Calculated properties

We ran r²SCAN on the (011) surface of Y3Pt2Ga9 (Immm) (ending in Ga over Ga and Y) and found that its work function is 4.3 eV. When cubic BaZrO3 (Pm-3m) is calculated with r²SCAN, the formation energy is -3.6 eV/atom. In the lab, it shows a formation enthalpy of -1780 kJ/mol (298 K, Barin's thermochemical tables). When interstitial O next to interstitial O in β-Ga2O3 (C2/m) is calculated with HSE (remark: O_i–O_i(-4) may not be converged), the net spin moment (charge -4) is 0 μB. When a film of BeTe(110) (F-43m) on AlInN2(100) (Pmc21) [wurtzite (11-20)] is calculated with r2SCAN+rVV10 with HSE06 band edges, the valence offset (film less substrate) is 0.85 eV and the conduction offset (film less substrate) is 0.72 eV. When IO2F (P212121, no. 19) is calculated with r2SCAN+rVV10 and r2SCAN, the strongest Raman line is 773 cm-1, the strongest Raman line percent of area is 29, the strongest Raman line efficiency is 1500 ×10⁻⁹ per cm per sr, the total Raman efficiency is 5200 ×10⁻⁹ per cm per sr and the mean electronic permittivity is 4.11. We ran MACE-MPA-0 (machine-learned potential) on In2GaPAs2 (I-4m2, no. 119) and found that its volume is 27 Å³/atom. When SrAg2GaSn (I4mm) is calculated with r²SCAN, the volume is 24 Å³/atom. We ran r²SCAN on CdAlON (Pmc21) and found that its net magnetic moment is 0.0 μB/atom.